DFT results

1. Au [Fm-3m], at 6 GPa: GGA-PBEsol V/N 16.5 Å³ per atom; vs lab value: Au (Fm-3m) at ambient pressure: volume = 16.96 Å³/atom (diffraction)
2. cassiterite (SnO2), (001) biaxial strain, ε = -3%: DFT-LDA energy difference ΔE with respect to the unstrained lattice 22.18 meV atom⁻¹, average in-plane stress (tensile positive) -10.49 GPa